DFT results

Task: estimate the r2SCAN+rVV10 result for Cu3CdSn2O6 in P4mm (remark: doubtful: a missing or small moment may come from starting with too little spin, or none).
Answer: computed band gap E_g 0.00 eV

Task: estimate the DFT-HSE06 result for Al2PSb in No. 1.
Answer: computed band gap E_g 1.35 eV

Q: What does B3LYP give for iron orthotitanate in No. 74?
A: The computed band gap E_g is 1.61 eV.
Experiment gives Fe2TiO4 (Fd-3m) a band gap of 2.12 eV.

Q: What does DFT-HSE06 give for V9Te8 in No. 1?
A: The computed band gap E_g is 0.27 eV.

Task: estimate the DFT-HSE06 result for NiLaBaTe3 in No. 63.
Answer: computed band gap E_g 0.96 eV

Task: estimate the DFT-HSE06 result for nickel hydrazinium sulfate in No. 2.
Answer: computed band gap E_g 5.53 eV

Q: What does DFT-HSE06 give for Ba5Nb4O15 in P-3m1?
A: The computed band gap E_g is 4.26 eV.
Measurements on it find a band gap of 3.85 eV (layered perovskite).

Q: What does DFT-HSE06 give for MoLa2O6 in No. 14?
A: The computed band gap E_g is 3.36 eV.
In experiments on MoLa2O6 (I-42m), the band gap is 3.65 eV (powder, absorption edge from reflection spectrum).

Task: estimate the DFT-r2SCAN result for PtIr4 in No. 87.
Answer: computed band gap E_g 0.00 eV

Q: What does AM05 give for MgNaRbO2 in No. 15 ((001) biaxial strain, ε = -1.5%)?
A: The computed band gap E_g is 2.68 eV.

Q: What does DFT-HSE06 give for Pd3CoSi8 in No. 65 (same cell size and shape as CoNi3Si8)?
A: The computed band gap E_g is 0.00 eV.

Task: estimate the DFT-HSE06 result for BiCo4O8 in C2/m.
Answer: computed band gap E_g 1.80 eV

Task: estimate the DFT-HSE06 result for Au2P7 in No. 12.
Answer: computed band gap E_g 1.02 eV

Q: What does DFT-HSE06 give for magnesium metasilicate in No. 14 ((100) biaxial strain, ε = +1%)?
A: The computed band gap E_g is 6.69 eV.
As measured, unstrained MgSiO3 (enstatite, Pbca) has a band gap of 8.8 eV (300 K, normal-incidence specular reflectance).

Q: What does vdW-DF3-opt2 give for a (010) thin film of Rh2Ti (t ≈ 8 Å, outermost Rh atoms replaced with Ir)?
A: The computed band gap E_g is 0.00 eV.

Task: estimate the DFT-HSE06 result for X2-scandium oxyorthosilicate.
Answer: computed band gap E_g 6.44 eV

Task: estimate the DFT-HSE06 result for WVNaO6 in No. 8.
Answer: computed band gap E_g 4.49 eV

Task: estimate the DFT-HSE06 result for CdSr2O3 in No. 44 ((001) biaxial strain, ε = +0.8%).
Answer: computed band gap E_g 2.78 eV

Q: What does DFT-HSE06 give for a random alloy of ZnSe0.109S0.891 in F-43m?
A: The computed band gap E_g is 3.22 eV.

Q: What does DFT-HSE06 give for Tm2RaSe4 in No. 62 (remark: 4f levels left out)?
A: The computed band gap E_g is 2.25 eV.

Task: estimate the rSCAN result for Ag2Y3Sc in No. 123.
Answer: computed band gap E_g 0.00 eV

Q: What does DFT-HSE06 give for praseodymium cuprate in No. 64 (remark: 4f levels left out)?
A: The computed band gap E_g is 3.33 eV.

Q: What does DFT-HSE06 give for DyPrNa2O4 in No. 119 (remark: 4f levels left out)?
A: The computed band gap E_g is 5.14 eV.

Q: What does DFT-PBEsol give for Al5NiAgRh in No. 156 (under 4 GPa)?
A: The computed band gap E_g is 0.00 eV.

Task: estimate the DFT (LDA) result for MgTlBiCl6 in P312.
Answer: computed band gap E_g 3.43 eV

Task: estimate the r2SCAN+rVV10 result for YLaAs2 in No. 123.
Answer: computed band gap E_g 0.00 eV

Task: estimate the DFT-HSE06 result for NiMnP2O8 in No. 11.
Answer: computed band gap E_g 2.05 eV

Q: What does r2SCAN+rVV10 give for SnEuCs2Cl6 in No. 225?
A: The computed band gap E_g is 1.00 eV.

Q: What does DD-r2SCANH with spin-orbit coupling give for lithium tetraiodogallate in No. 14?
A: The computed band gap E_g is 3.99 eV.

Q: What does DFT-HSE06 give for Ag3SeO3F3 in No. 146?
A: The computed band gap E_g is 1.02 eV.

Q: What does DFT-HSE06 give for Er2HfS5 in C2/m (remark: 4f levels left out)?
A: The computed band gap E_g is 2.15 eV.

Task: estimate the DFT-HSE06 result for WVNa5S8 in No. 81.
Answer: computed band gap E_g 2.12 eV